B3 AlAs
functional: HSEsol
calculated VBM–CBM gap: 1.99 eV
experiment: band gap 2.16 eV

YBiTeS2 (R3m)
functional: r2SCAN+rVV10
net magnetic moment μ: 0.00 μ_B/atom

ordered Mo<sub>0.5</sub>W<sub>0.5</sub>C (No. 25), superlattice with a 1 + 1 repeat
functional: r2SCAN
electrical resistivity at 300 K: 10.8 μΩ-cm

SnZrS<sub>4</sub> (No. 10), sheet, 3L
functional: MACE-MPA-0+D3(BJ) (machine-learned potential)
energy of cleavage: 0.45 J m-2